| formula | symmetry | case | method | remark | result | observed |
|---|---|---|---|---|---|---|
| (NO2)2(S3O10) | Cc | - | r2SCAN+rVV10 shifted to the HSE06 gap | - | real part of the refractive index for E ∥ c at 589 nm 1.55; RI at 589 nm (along b) 1.57; refractive index along a* (λ = 589 nm) 1.81 | - |
| Er(SeO3)F | P2_1/c | - | r²SCAN | - | single-crystal elastic constant C11 230 GPa; single-crystal elastic constant C12 36.7 GPa; single-crystal elastic constant C13 32.9 GPa; single-crystal elastic constant C22 128 GPa; single-crystal elastic constant C23 35.6 GPa; single-crystal elastic constant C33 143 GPa | - |
| 1T-HfSe2 | - | - | PBE0 | - | computed minimum vertical band gap 2.987 eV | smallest direct gap 2.02 eV (1T, reflectivity) |
| Fe2Al3Ga | C2 | -0.5% biaxial strain in the (001) plane | PBEsol | - | strain energy 0.647 meV per atom; average in-plane stress (tensile positive) -1.671 GPa | - |
| EuAuGe | Imm2 | - | r²SCAN | metallic, and in good metals electrons carry most of the heat | electronic thermal conductivity at 300 K from the Wiedemann–Franz law (PBEsol) 18 W m-1 K-1; ratio of bulk to shear moduli (K/G) 1.82; longitudinal wave velocity 3.44 km s⁻¹; S-wave velocity V_S 1.94 km s⁻¹; average sound velocity 2.16 km s⁻¹; Debye characteristic temperature 228 K; minimum phonon thermal conductivity 0.51 W m-1 K-1 | - |
| ilmenite-type MgGeO3 | R-3 | temperature: 300, grain: 20 | r2SCAN+rVV10 | - | largest principal value of the r2SCAN BTE lattice thermal conductivity tensor at 300 K 19.45 W m-1 K-1; isotope-pure κ_ph at T = 300 K, averaged over directions (BTE, r2SCAN) 18.70 W m-1 K-1; four-phonon contribution to the total scattering rate of heat-carrying phonons at 300 K (BTE, r2SCAN) 2.6 %; cutoff MFP giving half of the total lattice thermal conductivity at 300 K by the BTE with the r2SCAN meta-GGA 72.4 nm; r2SCAN-BTE κ_l ∥ a at 300 K 19.45 W m-1 K-1; b-axis κ_l at T = 300 K obtained by solving the BTE with the r²SCAN functional 19.45 W m-1 K-1 | - |
| Ca3Cu2Sn2P4 | P-3m1 | - | r2SCAN+rVV10 | - | plasma frequency ω_p 0.59 eV; rms band velocity at the Fermi level 2.56 ×10⁵ m/s; ρ_0λ product 385 ×10⁻¹⁶ Ω m²; minimum plasma frequency 0.39 eV; ħω_p (max) 0.67 eV; product of resistivity and electron mean free path along the most favourable axis 310 ×10⁻¹⁶ Ω m² | - |
| NbOF3 | Cmcm | p-type carriers | r2SCAN + spin-orbit coupling | - | peak relaxation-time-normalized power factor at 300 K 18 ×10¹⁰ W/(m K² s); peak relaxation-time-normalized power factor at 600 K 36 ×10¹⁰ W/(m K² s); peak relaxation-time-normalized power factor at 900 K 48 ×10¹⁰ W/(m K² s) | - |
| Cd2SeS | P3m1 | S on Cd's site, site 1b at 1/3 2/3 0.48 | HSE06 | - | double donor level (2+/+) above E_v 0.22 eV; double donor level (2+/+) below E_c 1.51 eV; donor level (+/0) above E_v 0.63 eV; donor level (+/0) below E_c 1.10 eV; acceptor level (0/-) above E_v 1.26 eV; acceptor level (0/-) below E_c 0.48 eV | - |
| La8CoRhPd2 | P2/m | - | r²SCAN | - | V/N 31.5 Å³ per atom | - |
| Nd2B8O15 | P2/c | - | r²SCAN | 4f levels left out | hull distance 10 meV per atom; theoretical density 4.80 g/cm³ | - |
| polar orthorhombic ZrO2 | - | Zn_Zr defect, Δμ at the growth limit of lowest defect ΔH_f | r2SCAN with HSE06 band edges | further charges may be stable | defect formation energy E^f for a mid-gap Fermi level 0.57 eV | - |